Compound & Symmetry & System & measured & Method & Remark & Result \\
\hline
SmMoO$_{3}$ & Pnma & double counting: following, kelvin: 600 & - & r2SCAN+DMFT at 600 K, paramagnetic & 4f levels left out; 4f moments left out & band gap of the paramagnetic state from DMFT 1.6 eV; maximum persistent local moment μ$_{loc}$ (one Cartesian component, paramagnetic DMFT) 2.67 Bohr magnetons; largest DMFT instantaneous on-site magnetic moment (z component) 2.85 Bohr magnetons \\
Co$_{2}$Ni$_{6}$Cu$_{2}$H$_{5}$ & P-3m1 & double counting: fixed, bands: r2scan, kelvin: 600 & - & r2SCAN+DMFT at 600 K with a fixed double counting & - & DMFT magnetic-ion character of the band-edge states (lesser of the two edge values, 0 if there is no gap or a broad band defines it) 0.00 % \\
Li$_{2}$AgSb & F-43m & (331) facet, terminated by half a plane of Li over Ag, from the bulk band edges & - & DFT-r2SCAN & - & E$_{vac}$ − E$_{VBM}$ 3.42 eV \\
Sc$_{4}$Bi$_{2}$AsSe & P2/m & - & - & DFT-r2SCAN & - & V/N 23.6 Å³ per atom \\
Ba$_{3}$Ag$_{4}$As$_{4}$ & Immm & - & - & r2SCAN+rVV10 & - & ε$_{2}$^inter(0.5 eV) 4.4; ε$_{2}$^inter(0.75 eV) 4.9; ε$_{2}$^inter(1 eV) 6.0; ε$_{2}$^inter(1.25 eV) 7.6; ε$_{2}$^inter(1.5 eV) 7.2; ε$_{2}$^inter(2 eV) 7.5 \\
Ta2Ni2Ru & P4/mbm & - & - & DFT-r2SCAN & - & formation energy per atom -0.28 eV atom⁻¹ \\
IrGaGe & C2/m & - & - & DFT-r2SCAN & - & V/N 16.2 Å³ per atom \\
MgIn2(BO3)2 & P-1 & - & - & DFT-r2SCAN & - & E$_{hull}$ 104 meV atom⁻¹; cohesive energy (E$_{coh}$) 5.51 eV atom⁻¹; crystal density 4.70 g/cm3 \\
ordered InAs$_{0.5}$P$_{0.5}$ & P-4m2 & holes in the valence band & - & r2SCAN + spin-orbit coupling & The undoped crystal's own electrons and holes change the coefficient by 10 μV/K or more up to 10¹⁸ per cm³ at 600 K and up to 10¹⁹ at 900 K, and the second set's often at heavier doping and lower temperature too. Those values hang on the gap, and on giving electrons and holes the same relaxation time. r2SCAN usually makes a gap too narrow. HSE06 gives these bands a gap of 0.81 eV & peak τ-scaled power factor σS²/τ at room temperature 9.8 ×10¹⁰ W/(m K² s); peak τ-scaled power factor σS²/τ at 600 K 34 ×10¹⁰ W/(m K² s); peak τ-scaled power factor σS²/τ at 900 K 66 ×10¹⁰ W/(m K² s) \\
NbNiRu & Amm2 & - & - & DFT-r2SCAN & - & formation energy per atom -0.24 eV atom⁻¹ \\
Sr2SmNbO6 & P21/c & - & - & DFT-r2SCAN & - & wavenumber of the highest-lying longitudinal polar phonon 690 cm-1 \\
TaNiIr & Cmcm & - & - & DFT-r2SCAN & - & mean net atomic charge of Ta from Bader analysis 1.61 e; mean net atomic charge of Ni from Bader analysis -0.11 e; mean net atomic charge of Ir from Bader analysis -1.50 e \\
Zr$_{3}$Cu$_{4}$Si$_{6}$ & I4/mmm & (101) facet, terminated by Si over Zr & - & DFT-r2SCAN & - & vacuum work function 4.53 eV \\
Er$_{3}$RuC$_{4}$ & Immm & (112) facet & - & DFT-r2SCAN & - & vacuum work function 3.20 eV \\
NaBa$_{3}$Ir$_{2}$O$_{9}$ & P6$_{3}$/mmc & - & - & DFT-r2SCAN & - & rigidity modulus 33.6 GPa; elastic modulus (E) 89.8 GPa; ν 0.34; crystal density 7.38 g/cm3; bulk modulus (K) 91.2 GPa; Ranganathan–Ostoja-Starzewski anisotropy index 1.1 \\
Ag$_{3}$Zn$_{4}$Ga$_{2}$ & P3m1 & - & - & DFT-r2SCAN & - & real part of the relative permittivity at 633 nm -26; imaginary part of the dielectric function at 633 nm 23 \\
TaWZn$_{4}$ & F-43m & - & - & DFT-r2SCAN & - & L* 75; a* (CIELAB colour) 0.00; CIELAB b* 0.00; C* 0.00 \\
Ac$_{2}$MnInO$_{6}$ & C2/m & - & - & r2SCAN+U & - & CBM effective mass 1.60 m0 \\
Fm-3m RbF(100) on P4/nmm CaHI(001) & - & - & - & r2SCAN+rVV10 & - & work per unit area to separate the interface into two free surfaces 0.175 J m⁻²; shortest interatomic distance across the interface 3.85 angstrom; interface dipole -0.470 eV \\
RbCd(CO$_{3}$)F & P-6c2 & - & band gap = 5.05 eV (powder, 295 K, UV-vis diffuse reflectance) & DFT-r2SCAN & - & calculated E$_{gap}$ 3.77 eV \\
Ba$_{4}$SrLa$_{3}$Te$_{8}$ & R-3m & - & - & r2SCAN+rVV10 & - & N(E$_{F}$) including spin-orbit coupling 0.43 per eV per atom \\
perovskite RbPdF$_{3}$ & - & - & - & r2SCAN shifted to the HSE06 gap & - & direct absorption onset at α = 10 μm⁻¹ 4.04 eV; absorption coefficient at 589 nm from direct transitions 0.00 per μm; ideal PCE at 0.5 μm absorber thickness (direct transitions only) 0.0 % \\
V$_{2}$CPb & P6$_{3}$/mmc & - & - & PET-OMat-S (machine-learned potential) & - & incompressibility 110 GPa \\
Sr$_{4}$AgTi$_{3}$O$_{12}$ & Im-3m & - & - & DFT-r2SCAN & - & rigidity modulus 90.3 GPa; elastic modulus (E) 230 GPa; ν 0.28; crystal density 5.40 g/cm3; bulk modulus (K) 172 GPa; Ranganathan–Ostoja-Starzewski anisotropy index 0.05 \\
C$_{22}$H$_{12}$S & P2$_{1}$ & - & - & DFT-HSE06 & - & calculated E$_{g}$^dir 2.60 eV; calculated SOC-corrected band gap 2.49 eV \\
WTe2 & Pmn21 & at 600 K & - & r2SCAN+rVV10 & - & 50% quantile of the κ$_{L}$-weighted phonon frequency distribution 41 cm-1; 90% quantile of the κ$_{L}$-weighted phonon frequency distribution 90 cm-1 \\
Ti$_{2}$Pd$_{2}$Sn & R-3m & - & - & DFT-r2SCAN & - & titanium electric field gradient (V$_{zz}$) 1.62 ×10²¹ V/m²; asymmetry parameter of the electric field gradient at Ti 0.00; absolute value of the nuclear quadrupole coupling constant of titanium 9.66 MHz; highest zero-field quadrupole resonance frequency of the Ti nuclei 2.07 MHz; palladium electric field gradient (V$_{zz}$) -3.29 ×10²¹ V/m²; asymmetry parameter of the electric field gradient at Pd 0.00 \\
Co$_{4}$SnS$_{8}$ & F-43m & at 600 K & - & DFT-r2SCAN & - & cutoff frequency for 50% of the phonon heat transport in 100 nm grains 70 cm-1; cutoff frequency for 90% of the phonon heat transport in 100 nm grains 172 cm-1 \\
K$_{3}$Nd(PO$_{4}$)$_{2}$ & P2$_{1}$/m & - & - & DFT-r2SCAN & - & incompressibility 58 GPa \\
CaRh2GaSi & I4mm & - & - & DFT-r2SCAN & - & unscreened Drude ħω_p 4.53 eV; minimum unscreened plasma energy over polarizations 4.03 eV; lowest-energy plasmon 14.26 eV; Q$_{LSP}$ (−ε′/ε″) at 633 nm 0.02; absorptance averaged over the solar spectrum in the opaque limit 45 %; luminous transmittance T$_{lum}$ for a 10 nm thin film 28 % \\
Ta$_{3}$CrRu$_{4}$ & Im-3m & - & - & DFT-PBEsol & - & min. optical phonon freq. at Γ (imag. as negative) 54.65 cm-1 \\
Cs2RhVS4 & Fddd & - & - & r2SCAN+rVV10 shifted to the HSE06 gap & - & calculated onset–gap separation (E$_{onset}$ − E$_{gap}$) 0.01 eV; ideal PCE at 0.5 μm absorber thickness (direct transitions only) 31.0 % \\